{"formula": "hexagonal InPdHo(11-21) slab", "sg": "P-62m", "case": "PdIn termination above Ho", "xc": "r2SCAN", "work function Φ [eV]": 4.09}
{"formula": "orthorhombic PdIrLa2", "sg": "Amm2", "xc": "PET-OMat-S (machine-learned potential)", "mean atomic volume [A^3/atom]": 24.9}
{"formula": "tetragonal Al2AgTi", "sg": "P4/mmm", "xc": "r2SCAN", "Bader partial charge averaged over Ti sites [e]": 0.78, "Bader partial charge averaged over Ag sites [e]": -0.85, "Bader partial charge averaged over Al sites [e]": 0.03}
{"formula": "orthorhombic MgRb2CsBr5", "sg": "Immm", "case": "-1.5% biaxial strain in the (100) plane", "xc": "r2SCAN+D3(BJ)", "mean atomic volume [A^3/atom]": 35.6}
{"formula": "trigonal Sr3N2", "sg": "P-3m1", "xc": "PBEsol", "remark": "without LO-TO splitting", "highest optical phonon frequency at Γ [cm^-1]": 395}
{"formula": "orthorhombic TlGeS2", "sg": "Pnma", "case": "interstitial H atom (H_i), in the growth that favours it most", "xc": "r2SCAN+rVV10 with HSE06 band edges", "E_form (EF at midgap) [eV]": 0.81}
{"formula": "wurtzite ZnO", "case": "La hopping between interstitial positions, q = +3", "xc": "HSE06", "remark": "In r2SCAN a form with the displaced host atom further from the guest, or the host further rearranged, lies up to 0.5 eV below the lowest compact form", "3D migration energy barrier Em [eV]": 1.27}
{"formula": "chalcopyrite BeGeAs2", "xc": "HSEsol", "net spin moment [μ_B/atom]": 0.00}
{"formula": "Y3GeS2", "sg": "Immm", "xc": "r2SCAN", "Bader volume averaged over Y sites [Å³]": 15.6, "Bader volume averaged over Ge sites [Å³]": 33.2, "Bader volume averaged over S sites [Å³]": 28.2}
{"formula": "orthorhombic NiZr2Hf", "sg": "Cmcm", "xc": "r2SCAN", "Zr quadrupolar coupling magnitude [MHz]": 17.5, "highest zero-field quadrupole resonance frequency of the Zr nuclei [MHz]": 5.19, "electric field gradient Vzz at Ni [×10²¹ V/m²]": 6.20, "nickel electric field gradient (EFG) asymmetry parameter": 0.00, "Ni quadrupolar coupling magnitude [MHz]": 24.3, "highest zero-field quadrupole resonance frequency of the Ni nuclei [MHz]": 12.1}
{"formula": "orthorhombic perovskite-type CaSnO3(001) covered by Ni(001)", "xc": "r2SCAN+rVV10", "separation between the metal and substrate slabs [Å]": 1.11}
{"formula": "Ra2ZnBi2", "sg": "Ibam", "xc": "r2SCAN+rVV10", "E_above_hull [meV atom⁻¹]": 0.0, "atomization energy per atom [eV per atom]": 2.86, "crystal density [g cm⁻³]": 7.80, "E_form (SOC) [eV per atom]": -0.827}
{"formula": "La2ZrIr4Ge3", "sg": "P-4m2", "xc": "r2SCAN", "electric field gradient Vzz at La [×10²¹ V/m²]": 6.58, "lanthanum electric field gradient (EFG) asymmetry parameter": 0.49, "La quadrupolar coupling magnitude [MHz]": 32.8, "highest zero-field quadrupole resonance frequency of the La nuclei [MHz]": 6.85, "electric field gradient Vzz at Zr [×10²¹ V/m²]": 4.61, "zirconium electric field gradient (EFG) asymmetry parameter": 0.00}
{"formula": "SmPtP", "sg": "P-6m2", "xc": "r2SCAN", "electron–phonon coupling constant λ": 0.43, "percentage of the electron-phonon coupling constant λ from the three lowest branches [%]": 39, "superconducting critical temperature Tc in the absence of 4f moments [K]": 0.42, "superconducting transition temperature from an anisotropic calculation without 4f moments [K]": 0.75, "McMillan estimate of Tc with the 4f electrons treated as non-magnetic [K]": 0.49, "superconducting transition temperature from the Allen–Dynes equation without 4f moments [K]": 0.50}
{"formula": "tetragonal ordered Fe3Ge0.5Si0.5(101) slab", "sg": "P4/mmm", "case": "2 Fe termination above 2 Fe and GeSi", "xc": "r2SCAN", "work function Φ [eV]": 4.15}
{"formula": "orthorhombic CuRb2Br2Cl2", "sg": "Cmce", "xc": "r2SCAN+rVV10", "band gap pressure coefficient [meV/GPa]": -136, "calculated ∂Eg/∂(ln V) [eV]": 2.61, "calculated direct-gap volume deformation potential aV [eV]": 2.18, "logarithmic volume derivative of the magnetic moment": 0.11, "B [GPa]": 19.3}
{"formula": "hexagonal Hf2Te3", "sg": "P6_3/mmc", "xc": "r2SCAN+rVV10", "rigidity modulus [GPa]": 20, "E [GPa]": 50}
{"formula": "orthorhombic In2Ba2Se5", "sg": "Pbca", "xc": "BLYP", "calculated Eg [eV]": 1.26}
{"formula": "tetragonal InPd2Pt", "sg": "P4/mmm", "xc": "r2SCAN+SOC", "mean atomic volume [A^3/atom]": 16.0}
{"formula": "tetragonal Ni4ZrGe2(301) slab", "sg": "P4_2/mnm", "case": "no spin", "xc": "LDA", "surface energy γ [J/m²]": 2.26}
{"formula": "tetragonal Al5CoNi4", "sg": "P4/mmm", "xc": "PBEsol", "K0 [GPa]": 177}
{"formula": "wolframite-type WMgO4", "sg": "P2/c", "xc": "M06-SX", "calculated minimum direct band gap [eV]": 5.675, "experiment": "band gap = 4.06 eV (wolframite, direct, optical absorption)"}
{"formula": "monoclinic Zr2SbO6", "sg": "Cc", "xc": "r2SCAN", "net spin moment [μ_B/atom]": 0.00}
{"formula": "trigonal PaRb3Ge2O8", "sg": "P-3m1", "xc": "r2SCAN shifted to the HSE06 gap", "static refractive index n(0)": 1.72, "ε_inf": 2.95, "refractive index at 589 nm": 1.74, "long-wavelength Δn": 0.019, "birefringence value (Δn) at λ = 589 nm": 0.020, "Abbe number (νd)": 42}
{"formula": "CaSn3S4", "sg": "Cmmm", "xc": "r2SCAN", "nearest-neighbour bond length d(Ca–S) [Å]": 2.86, "nearest-neighbour bond length d(Sn–S) [Å]": 2.90}
{"formula": "tetragonal Zn5PdRh4", "sg": "P4/mmm", "xc": "r2SCAN", "mean atomic volume [A^3/atom]": 13.4}
{"formula": "cubic Al2Ce", "sg": "Fd-3m", "xc": "BEEF-vdW", "formation energy per atom [eV per atom]": -0.49, "experiment": "formation enthalpy = -150 kJ/mol (at 300 K, by direct isoperibol calorimetry)"}
{"formula": "a-Sb60S40 (at.%)", "xc": "r2SCAN+rVV10", "remark": "a learned potential made the glass; its conductivities tend to be high", "Cahill-Pohl lower limit to the thermal conductivity at 300 K [W/m·K]": 0.31, "Cahill–Pohl κ_min(T → ∞) [W/m·K]": 0.32, "longitudinal sound velocity [km/s]": 2.56, "transverse speed of sound [km/s]": 1.41}
{"formula": "Ba2AgAuBi2", "sg": "P-6m2", "xc": "r2SCAN+rVV10", "mean atomic volume [A^3/atom]": 32.5}
{"formula": "tetragonal KInTe2(211) grown on cubic ScN(100)", "xc": "r2SCAN+rVV10", "work of interfacial separation [J/m²]": 0.55, "shortest nearest-neighbor distance across the interface [Å]": 2.25, "interface dipole [eV]": 0.59}
{"formula": "orthorhombic Ga4RhCoY2", "sg": "Amm2", "xc": "r2SCAN", "electric field gradient Vzz at Co [×10²¹ V/m²]": 1.48, "cobalt electric field gradient (EFG) asymmetry parameter": 0.10, "Co quadrupolar coupling magnitude [MHz]": 15.1, "highest zero-field quadrupole resonance frequency of the Co nuclei [MHz]": 3.23, "electric field gradient Vzz at Rh [×10²¹ V/m²]": -4.46, "rhodium electric field gradient (EFG) asymmetry parameter": 0.02}
{"formula": "α-Zr2N2S", "xc": "r2SCAN", "lattice parameter along the a axis [Å]": 3.618, "c lattice constant [Å]": 6.439, "crystal density [g cm⁻³]": 5.518, "mean nearest-neighbour distance [Å]": 2.275, "mean bond length at the S site for 18-fold coordination [Å]": 3.198, "experiment": "a = 3.605, c = 6.412 Å (diffraction)"}